Simulation summary

GGA-PBEsol run on ordered Cd₀.₅Hg₀.₅Se [P3m1] (remark: without LO-TO splitting) finished: highest zone-center phonon = 181 cm-1
GGA-PBE run on BaCP₂ (101̄0) [R3̄m], t_film = 4.5 Å (remark: doubtful: it includes the strain energy of another functional's geometry) finished: surface energy = 0.20 J/m2
GGA-PBEsol run on MoTa₂CN₂ [Amm2] (remark: without LO-TO splitting) finished: highest zone-center phonon = 766 cm-1
r²SCAN run on MnCaH₃ [Pm3̄m] finished: density = 3.32 g/cm³, energy above competing phases = 145 meV/atom, cohesive energy = 2.79 eV/atom, states at Fermi level = 0.46 per eV per atom
HSE06 run on Al₂C₃N₆ [C2/m] finished: calculated least direct gap = 4.20 eV
GGA-PBEsol run on beta-Sn, biaxially strained by -1% in the (001) plane finished: strain normal to the (001) plane = 0.611 %
GGA-PBEsol run on half-Heusler SnNiTi finished: Poisson's ratio (Hill average) = 0.272, longitudinal speed of sound in a polycrystal = 5.652 km/s, transverse speed of sound in a polycrystal = 3.162 km/s, elastic Debye temperature = 408.7 K [measured: Poisson's ratio = 0.271 (half-Heusler, polycrystal, hot-pressed), Debye temperature = 417 K (calorimetric, low-temperature specific heat)]
r²SCAN run on A15 IrMo₃ (remark: doubtful) finished: density of states within about 0.2 eV of the Fermi level = 1.020 states/eV per atom
VASP (PBE+U) run on Ca center in 10-nm-thick Ga₁₉In₁₇N₃₆ finished: level above the valence edge = 0.4879 eV, barrier to electron capture = 0.359 eV, log10 of the SRH lifetime = -5.28 s, internal quantum efficiency at 1000 A/cm² = 45.9 %
r2SCAN+rVV10 run on ThNTe [I4/mmm] finished: density = 8.34 g/cm³, cohesive energy = 6.29 eV/atom
a calculation of effective masses (r2SCAN on HSE06's structure, without spin-orbit coupling) run on TlRb₂SbBr₆ [Fm3̄m] finished: mean hole mass = 0.159 mₑ, density-of-states mass of the electrons = 1.029 mₑ, electron mass in the lightest direction = 0.307 mₑ, electron mass in the heaviest direction = 0.307 mₑ, electrons' distance to the next band at their edge = 0.00 eV, density-of-states mass of the holes = 0.15 mₑ
a learned potential, quasi-harmonic to first order, on a structure that the potential relaxed and DFT didn't run on CuScW2O8 [P-1] finished: mean linear thermal expansion at 300 K by a learned potential = 2.3 10⁻⁶/K, mean linear thermal expansion from 300 to 1000 K by a learned potential = 3.3 10⁻⁶/K, mean Grüneisen parameter at 300 K by a learned potential = 0.29, thermal pressure coefficient at 300 K by a learned potential = 0.75 MPa/K
r²SCAN run on L11 PtCu [R-3m] finished: lattice constant a = 2.715 Å, lattice constant c = 12.82 Å, density = 15.74 g/cm³, mean distance to the nearest neighbour = 2.650 Å, shortest distance from Cu to its first shell of neighbours = 2.650 Å, longest distance from Cu to its first shell of neighbours = 2.715 Å [measured: a = 2.7, c = 12.9 Å (L1_1 (rhombohedral, ordered)); PtCu (hongshiite, R-3m): density = 15.63 g/cm³]
r2SCAN+U run on TiNaF₄ [Fdd2] finished: magnetic moment = 0.17 μB/atom
GGA-PBEsol run on VZrC₂ [P4/mmm] finished: formation energy = -0.51 eV/atom
r²SCAN run on Ca2Al2O5 [Ima2] finished: density = 3.50 g/cm³, energy above competing phases = -2 meV/atom, cohesive energy = 6.15 eV/atom [measured: density = 3.481 g/cm³ (X-ray density)]
r²SCAN run on Sc3RuOs2P3 [Amm2] finished: calculated band gap = 0.00 eV
r²SCAN run on AlLiRb₂F₆ [Fm3̄m] finished: density = 4.02 g/cm³, energy above competing phases = 20 meV/atom, cohesive energy = 4.64 eV/atom
r2SCAN with spin-orbit coupling run on HgNa₂I₄ [P4̄m2] finished: share of the conduction edge's spins on one axis in r2SCAN = 50 %, spin splitting at the conduction edge in r2SCAN = 16 meV, share of the valence edge's spins on one axis in r2SCAN = 50 %, spin splitting at the valence edge in r2SCAN = 4 meV
r2SCAN+rVV10 run on RhMn₂Se₄ [Imma] finished: largest atomic moment = 4.10 μB, magnetisation = 0.00 T, size of the spin polarisation at Fermi level = 0.0 %, lead of parallel spins over the best other order = -25 meV per magnetic atom
LDA run on Zn₂MgO₃ [I4/mmm], -0.75% uniaxial strain parallel to [001] finished: energy relative to the unstrained cell = 0.379 meV/atom, uniaxial stress, positive in tension = -1.565 GPa
r2SCAN+rVV10 run on CuInP2Se6 [P-31c] finished: density = 5.07 g/cm³, energy above competing phases = 10 meV/atom, cohesive energy = 3.30 eV/atom
r2SCAN+rVV10 run on MgCs₂F₄ [I4/mmm] finished: formation energy = -3.40 eV/atom
r2SCAN+rVV10 run on HfTaTe [P4/nmm] finished: magnetic moment = 0.00 μB/atom
r²SCAN run on Tl4BaSBr4 [I4/mmm] finished: energy above competing phases = 42 meV/atom
GGA-PBEsol run on PdHf₂Mg₂ [I4/mmm] finished: magnetic moment = 0.00 μB/atom
r²SCAN run on TiGe₃ [I4/mmm] (remark: doubtful: the cell is unstable against strain in DFT) finished: elastic constant C11 = 128.4 GPa, elastic constant C12 = 128.0 GPa, elastic constant C13 = 59.65 GPa, elastic constant C33 = 116.2 GPa, elastic constant C44 = -23.17 GPa
PET-OMAD-S+D3(BJ) (machine-learned potential) run on Sb₄SSe₃Te₂ [P1], neutral Se vacancy (V_{Se}) (site 3 of 3), 30-atom host supercell, chemical potentials taken from the elemental phases finished: formation energy = 1.73 eV
PBE+D3(BJ) run on SnCuO2 [P4mm], sheet, 2 layers finished: cleavage energy = 0.39 J/m2
r²SCAN run on MoTaBa₂O₆ [R3̄m] finished: volume = 13.8 Å³/atom
LDA run on A15 RhV₃ finished: lowest optical phonon at the zone centre (negative if imaginary) = 151.2 cm⁻¹
r²SCAN run on Li5PtN2 [P2/m] finished: magnetic moment = 0.00 μB/atom